Computed values

compound & symmetry & case & method & remark & result & lab value \\
\hline
rock-salt BaO & Fm$\bar{3}$m & - & GGA-PBE & - & hole mass (harmonic mean over directions) 1.075 m_e; shear modulus (Hill average) 36.02 GPa; Young's modulus (Hill average) 92.13 GPa; elastic constant C11 118.2 GPa; elastic constant C12 45.13 GPa & shear modulus 35.4 GPa, C11 126.1 GPa (experimental value quoted from Madelung's handbook), C12 49 GPa \\
Hf$_{2}$CSn MAX phase & P6$_{3}$/mmc & - & GGA-PBE & doubtful: it includes the strain energy of another functional's geometry & energy of formation -0.78 eV per atom & - \\
YSiBr & P$\bar{3}$m1 & - & rev-vdW-DF2 & - & density 4.39 g/cm³; states at Fermi level 0.25 per eV per atom & - \\
Pt & Fm-3m & +3% biaxial strain in the (001) plane, other dimensions held & EAM (force field) & - & energy relative to the unstrained cell 44.29 meV/atom; mean in-plane stress, positive in tension 14.53 GPa & - \\